First-principles data

Calculations on Tl3VO4 [P41] with DFT-r2SCAN yield a ΔHf of -1.68 eV/atom.
Calculations on Ge₂O₃S [#5] with r2SCAN, with polar phonons by Feynman's polaron yield a phonon-renormalised electron mass (Fröhlich polaron) of 0.600 m_e.
Calculations on potassium lanthanum selenide (KLaSe₂) [#166] (temperature: 300) with Boltzmann equation in r2SCAN+rVV10 yield a mean phonon thermal conductivity κph at 300 K calculated using r2SCAN with van der Waals corrections of 4.50 W m-1 K-1, a minimum principal component of κph(300 K) from the BTE at the r²SCAN level of 2.11 W m-1 K-1, a max/min LTC anisotropy at 300 K (DFT-r2SCAN + BTE) of 2.72, a r2SCAN BTE mode-averaged phonon linewidth normalized by frequency at 300 K of 1.1 % and an off-diagonal fraction κOD/κL at 300 K (BTE, r2SCAN) of 2 %.
With r2SCAN+rVV10, we obtain for yttrium magnesium telluride (Y₂MgTe₄) [#10] a Fröhlich coupling constant for holes of 1.14, a binding energy of the large hole polaron of 28.4 meV, a mean longitudinal optical phonon energy ħω_LO of 25 meV and a static relative permittivity εs entering the polaron model of 19.4.
With DFT-HSE06, we obtain for Cs5I4Br [Cmmm] a theoretical minimum direct band gap of 4.64 eV, a ρ of 3.37 g cm⁻³ and an E_hull (compound itself excluded from the hull) of 30 meV per atom.
With DFT-r2SCAN, we obtain for the Sc-Ni-Al compound ScNi₂Al₅ [#139] a total magnetic moment per atom of 0.00 μ_B/atom.
With PBEsol+U, we obtain for a sheet of NiClBr (two layers, turned 180°, Cl over Ni) a largest atomic spin magnetic moment of 1.631 μB.
With DFT-PBEsol, we obtain for GePbC₂ [#115] a softest optical mode frequency at q = 0 (negative if unstable) of 134.1 cm⁻¹, an average lattice thermal conductivity at 300 K of 85.80 W m-1 K-1, a lattice thermal conductivity perpendicular to the c axis at 300 K of 99.02 W m-1 K-1, a κL along the c axis at 300 K of 59.35 W m-1 K-1 and a direction-averaged lattice contribution to the thermal conductivity at 300 K with every element isotopically pure of 110.9 W m-1 K-1.
Calculations on Na5Ag2Cl7 [I4/mmm] with r2SCAN+rVV10 yield a ρ of 3.22 g cm⁻³, an E_hull (compound itself excluded from the hull) of 4 meV per atom and an E_coh of 3.24 eV/atom.
With DFT-PBE, we obtain for the Fe-Be compound FeBe₃ [#194] a ΔHf of -0.17 eV/atom.
Calculations on FePO₄ [#21] with DFT-r2SCAN yield a ΔHf of -2.08 eV/atom. Experiment gives FePO4 (phase not stated) a formation enthalpy of -299.6 kcal/mol (298 K).
With DFT-PBE, we obtain for NaBF4 [I-4] a ρ of 1.36 g cm⁻³ and an E_coh of 4.92 eV/atom. Experiment gives NaBF4 (Cmcm) a density of 2.47 g/cm³ (293.15 K).
With the RPA on the volume (on PBEsol's orbitals), we obtain for Mg3BN3 [P63/mmc] a RPA atomic volume of 12.46 A^3/atom. In experiments on Mg3BN3 (P63/mmc), the volume is 12.46 Å³/atom (diffraction).
Calculations on a nanosheet of lead titanium chloride (PbTiCl₆) [#146] (2 layers) with DFT (LDA) yield a cleavage energy of 0.17 J/m2.
With DFT-r2SCAN, we obtain for Si [#206] a modulus of rigidity (G) of 74 GPa and an elastic modulus of 175 GPa. Measurements on Si (Fd-3m) find a shear modulus of 65 GPa. Measurements on Si (phase not stated) find a Young's modulus of 164 GPa (polycrystal, indentation modulus, as-grown fluidized-bed granules, nanoindentation).
Calculations on half-Heusler ZrIrAs [F-43m] with DFT-PBEsol yield a constant-volume pressure rise per kelvin at 300 K from DFT-PBEsol of 3.49 MPa/K and a magnitude of (∂P/∂T)_V at 300 K from PBEsol of 3.49 MPa/K.